First-principles data

Ga2AsSb (space group P3m1, #156), at 8 GPa by DFT-PBEsol -> V/N 23 Å³/atom
AlGa4B3Sb8 (space group Pmm2, #25) by DFT-HSE06 -> computed band gap E_g 0.4 eV
BiInPt4Te2 (space group P-6m2, #187) by DFT-r2SCAN -> formation energy -0.3 eV atom⁻¹
Pd4Tm3Ge4 (space group Immm, #71) by DFT-r2SCAN -> Tm 5d projected DOS at the Fermi level (states/eV per Tm atom) 0.62, Pd 4d projected DOS at the Fermi level (states/eV per Pd atom) 0.41, Ge 4s projected DOS at the Fermi level (states/eV per Ge atom) 0.023, Ge 4p projected DOS at the Fermi level (states/eV per Ge atom) 0.53
PbZrCaO5 (space group P-1, #2), ε_[100] = -1.2%, uniaxial by DFT-PBEsol -> computed band gap E_g 1.5 eV
BaRhS2 (space group Cmcm) by r2SCAN+rVV10 -> ω_p 2.06 eV, √⟨v_F²⟩ 2.98 ×10⁵ m/s, ρ·λ 39.6 ×10⁻¹⁶ Ω m², ω_p,min 0.92 eV, highest plasma frequency ω_p in any direction 3.23 eV, figure of merit ρλ along the optimal transport axis 18.7 ×10⁻¹⁶ Ω m²
Li2EuGeSeS3 (space group Cm) by DFT-r2SCAN -> 5d orbital population per Eu atom (occupied states) 1.3, 4f orbital population per Eu atom (occupied states) 7.0, barycentre of the filled part of the Eu 4f band referenced to the valence band edge E_v -0.06 eV, 4s orbital population per Ge atom (occupied states) 1.2, barycentre of the filled part of the Ge 4s band referenced to the valence band edge E_v -11.43 eV, 4p orbital population per Ge atom (occupied states) 2.2
InTaSe2 (space group P-6m2) by DFT-HSE06 -> computed band-gap energy (incl. SOC) 0.00 eV
Ni4MnNb (space group C2/m, #12) by DFT-r2SCAN -> d(log moment)/d(log volume) 0.92, B 189 GPa
AlZn2PdSc4 (space group R-3m, #166) by DFT-r2SCAN -> real part of the dielectric constant at a wavelength of 633 nm -0.81, Im(ε) at 633 nm 16
lanthanum chloromolybdate (space group Pc, #7) by DFT-r2SCAN -> modulus of rigidity (G) 32 GPa, modulus of elasticity 83 GPa
Cu19Ge (space group P4/mmm, #123) by DFT-r2SCAN -> net magnetic moment μ 0.0 μB per atom
SiCH4Br(111) surface (space group Pbca, #61) by DFT-r2SCAN -> surface energy γ 0.0 J m⁻²
SnScMg2 (space group P4/mmm, #123), at 4 GPa by DFT (LDA) -> frequency of the lowest Γ-point optical mode (negative values denote imaginary frequencies) 162.4 cm-1
cubic MnSe(100)/orthorhombic K2Se3(010) by r2SCAN+rVV10 with HSE06 band edges -> valence band offset E_v(MnSe) − E_v(K2Se3) 1.01 eV, conduction band offset E_c(MnSe) − E_c(K2Se3) 1.72 eV
LaSb3O9 (space group Cmcm, #63), W substituting for Sb (W_Sb), 8f site at (0, 0.38, 0.59) by r2SCAN with HSE06 band edges (remark: further charges may be stable) -> no. of unpaired e⁻ (charge +1) 0.00, no. of unpaired e⁻ (charge 0) 1
Cu2RuW (space group Ama2, #40) by DFT-PBEsol -> electrical resistivity at 300 K 38 μΩ·cm
AlGeO2 (space group R-3m, #166) by DFT-r2SCAN -> modulus of rigidity (G) 97 GPa, modulus of elasticity 242 GPa
CuCd7 (space group Fmmm, #69) by DFT-HSE06 (remark: doubtful: it relaxed to a cell whose proportions differ from the given one's by over 8%) -> formation energy 0.0 eV atom⁻¹
Ca2NiPt3Ge4 (space group P-4m2) by DFT-r2SCAN -> Ni quadrupolar coupling constant C_Q (absolute value) 3.23 MHz, max. NQR freq. (Ni) 1.61 MHz
Ti3O (space group P312, #149), at T = 300 K by DFT-r2SCAN -> frequency at 50% cumulative lattice thermal conductivity 105 cm-1, frequency at 90% cumulative lattice thermal conductivity 201 cm-1
C6H2B2Cl2Se4 (space group P-1, #2), at 2 GPa by G0W0+BSE -> electron–hole binding energy of the lowest direct excitonic state 0.779 eV, energy of the first bright exciton 3.849 eV, n(589 nm) with excitonic effects 2.086
LaNaRb2F6 (space group I4/m, #87) by DFT (LDA) (remark: doubtful: it includes the strain energy of another functional's geometry) -> formation energy -3.4 eV atom⁻¹
Fe6CGe2 (space group P-62m, #189) by DFT-PBEsol (remark: without LO-TO splitting) -> highest phonon wavenumber at q = 0 (without LO–TO splitting) 508 cm-1
Rh2Ca2Ge (space group Fdd2, #43) by DFT-r2SCAN -> Ca 3d projected DOS at the Fermi level (states/eV per Ca atom) 0.18, Rh 4d projected DOS at the Fermi level (states/eV per Rh atom) 0.38, Ge 4s projected DOS at the Fermi level (states/eV per Ge atom) 0.037, Ge 4p projected DOS at the Fermi level (states/eV per Ge atom) 0.46
CdCON2H4Cl2 (space group P-1), N vacancy, site 2i at 0.23 0.84 0.42, in equilibrium with the phases into which the crystal would decompose by r2SCAN+rVV10 with HSE06 band edges (remark: further charges may be stable) -> formation energy (charge +1, Fermi level at VBM) -0.97 eV, formation energy (charge 0, Fermi level at VBM) 2.69 eV
indium monosulfide (space group Pnnm, #58), Na substituting for In (Na_In) by r2SCAN, against HSE06's band edges -> acceptor transition level relative to the valence band maximum 0.99 eV, deepest defect level measured from the nearest band edge 0.99 eV
PtTe2 (space group P-3m1) by vdW-DF-cx -> V/N 24 Å³/atom; vs experiment: volume 24.43 Å³/atom (diffraction)
3R-MoSSe by GFN1-xTB (tight binding) (remark: doubtful: it relaxed to a cell whose proportions differ from the given one's by over 8%) -> frequency of the lowest Γ-point optical mode (negative values denote imaginary frequencies) 170.3 cm-1
scandium(III) sulfide (space group P-1, #2) by DFT-r2SCAN -> average electron effective mass 1.10 m_0
magnesium arsenate (space group Cmce, #64) by DFT-r2SCAN -> energy above the ground-state hull 6 meV atom⁻¹, cohesive energy 4.81 eV atom⁻¹, density ρ 4.18 g/cm³
Ti4Sr4O11 (space group Pmm2, #25) by r2SCAN+U -> net magnetic moment μ 0.1 μB per atom